DFT results

When TaAs [I41md] is calculated with PET-OMAD-S (machine-learned potential), the elastic constant C44 is 91.06 GPa, the Poisson's ratio (Hill average) is 0.281, the longitudinal speed of sound in a polycrystal is 4.919 km/s, the transverse speed of sound in a polycrystal is 2.713 km/s and the elastic Debye temperature is 349.5 K.
Experiment gives unstrained Y2O3 (Ia-3) a band gap of 5.5 eV. We ran LDA on rhombohedral yttrium(III) oxide [R-3c, #167] (on the lattice of In2O3) and found that its calculated band gap is 4.6 eV.
In the lab, AgNbO3 (phase not stated) shows a density of 6.8 g/cm³ (theoretical (X-ray) density). We ran r²SCAN on rhombohedral silver niobium oxide [R3c, #161] and found that its density is 6.73 g/cm³, its energy above competing phases is 15 meV/atom and its cohesive energy is 5.64 eV/atom.
When triclinic LiAuAs2I8 [P1, #1] is calculated with r²SCAN, the density is 4.80 g/cm³, the energy above competing phases is 26 meV/atom and the cohesive energy is 2.09 eV/atom.
We ran GGA-PBEsol on cubic ordered ScSe0.75S0.25 [Pm-3m, #221] and found that its bulk modulus is 96 GPa.
We ran GGA-PBEsol on rhombohedral Y2ScGaN4 [R-3m, #166] (on the lattice of Y2ScInN4) and found that its elastic constant C11 is 265.2 GPa, its elastic constant C12 is 105.3 GPa, its elastic constant C13 is 53.82 GPa, its elastic constant C33 is 311.2 GPa and its elastic constant C44 is 48.75 GPa.
In experiments on unstrained Li3P (P63/mmc), the volume is 14.63 Å³/atom (167 K, diffraction). We ran GGA-PBEsol on Na3As-type trilithium phosphide (+1.5% biaxial strain in the (11-20) plane) and found that its volume is 15 Å³/atom.
When hexagonal W3Si6C6N14 [P-62m, #189] (no spin) is calculated with r2SCAN+rVV10, the density is 5.76 g/cm³ and the cohesive energy is 6.55 eV/atom.
When tetragonal Rb2LiAgPo2 [P-4m2, #115] is calculated with HSE, the calculated least direct gap is 1.33 eV and the calculated band gap with spin-orbit coupling is 0.61 eV.
When the (20-23) surface of hexagonal ScCuSn [P63mc, #186] is calculated with r²SCAN, the surface energy is 1.5 J/m2.
When LiAg (CsCl type, Pm-3m) is measured, the density is 5.99 g/cm³. When LiAg [C2/m] is calculated with r²SCAN, the density is 5.89 g/cm³, the cohesive energy is 2.37 eV/atom and the states at Fermi level is 0.303 per eV per atom.
We ran r²SCAN on D022 tantalum trialuminide and found that its bulk modulus is 143 GPa.
We ran LDA on ZrVRe [Imma] and found that its density of states within about 0.4 eV of the Fermi level is 0.690 states/eV per atom.
Experimentally, PdTe2 (P-3m1) at ambient pressure has a plasma energy of 4.5 eV (in the basal plane, 10 K, infrared reflectivity). Experimentally, PdTe2 (P-3m1) has a plasma energy of 4.5 eV (roughly, in the basal plane, at a low temperature, from the optical conductivity's spectral weight, on a single crystal). When merenskyite (palladium ditelluride) (at 1 GPa) is calculated with r²SCAN, the density of states within about 0.2 eV of the Fermi level is 0.461 states/eV per atom, the mean Fermi velocity is 6.655 10⁵ m/s, the Drude plasma energy (mean over directions) is 5.512 eV, the Drude plasma energy (in the basal plane) is 5.682 eV, the Drude plasma energy (along c) is 5.155 eV and the resistivity times mean free path, ρλ (mean over directions) is 13.70 10⁻¹⁶ Ω m².
In the lab, MgTe (P63mc) shows a density of 3.85 g/cm³ (wurtzite) and a = 4.54, c = 7.395 Å. When wurtzite magnesium telluride is calculated with GGA-PBEsol, the density is 3.775 g/cm³, the mean distance to the nearest neighbour is 2.788 Å, the lattice constant a is 4.562 Å, the lattice constant c is 7.414 Å and the mean distance from the Mg site to its 4 nearest neighbours is 2.789 Å.
In the lab, LiSH (phase not stated) shows a formation enthalpy of -254.4 kJ/mol. We ran r²SCAN on orthorhombic lithium hydrogen sulfide [Ama2, #40] and found that its formation energy is -0.9 eV/atom.
Experiment gives YS (Fm-3m) a volume of 20.65 Å³/atom (diffraction). We ran r²SCAN on rock-salt YS [Fm-3m] and found that its volume is 21 Å³/atom.
We ran r2SCAN+rVV10 on CaGeN2 [I-42d] and found that its formation energy is -0.9 eV/atom.
Experimentally, BeSiN2 (wurtzite, P63mc) has a density of 3.12 g/cm³ (pycnometric). When orthorhombic beryllium silicon nitride [Pmc21, #26] is calculated with r²SCAN, the density is 3.26 g/cm³, the energy above competing phases is -139 meV/atom and the cohesive energy is 5.91 eV/atom.
When Al (Fm-3m) at ambient pressure is measured, the volume is 16.60 Å³/atom (diffraction). We ran MACE-MPA-0 (machine-learned potential) on aluminium (at 20 GPa) and found that its volume is 14 Å³/atom.
We ran GGA-PBEsol on CuAu-ordered In0.5Ga0.5Sb (remark: without LO-TO splitting) and found that its highest zone-center phonon is 202 cm-1.
When tetragonal SrSnF4 [P4/nmm, #129] is calculated with r2SCAN+rVV10, the calculated band gap of a free layer is 4.47 eV.
We ran PBEsol, harmonic on orthorhombic YAlGe [Cmcm, #63] (element: Ge) and found that its root-mean-square displacement of Ge along one axis at 298 K by PBEsol is 0.077 Å.
Measurements on KTaO3 (Pm-3m) find a volume of 12.69 Å³/atom (298 K, diffraction). We ran PW91 on rhombohedral potassium tantalum oxide [R-3, #148] and found that its volume is 16 Å³/atom.